Computed values

Calculations on PdCuAg4 (space group C2/m) with r2SCAN yield a volume of 15.9 Å³ per atom. With PET-OMat-S (machine-learned potential), we obtain for SeO3 (selenium trioxide) (space group P6322, #182) a volume of 9.8 Å³ per atom. As measured, SeO3 (P-421c) has a volume of 15.32 Å³/atom (diffraction). Calculations on Zr3SnSi (space group Cmmm, #65) with TM yield a volume of 20.4 Å³ per atom. Calculations on Sm2BeGa2O7 (space group P-421m, #113) with r2SCAN yield a volume of 12.5 Å³ per atom. With HSE06, we obtain for Li2ZnGa2O5 (space group Cm, #8) a volume of 11.0 Å³ per atom. With PBEsol, we obtain for InGaAl3Sb5 (space group R3m, #160) (+1.5% biaxial strain in the (0001) plane) a volume of 30.9 Å³ per atom. With r²SCAN+U, we obtain for BiCuO3 (space group R3c, #161) a volume of 11.8 Å³ per atom. With LDA, we obtain for AgAlSiSe4 (space group I-4, #82) a volume of 22.8 Å³ per atom.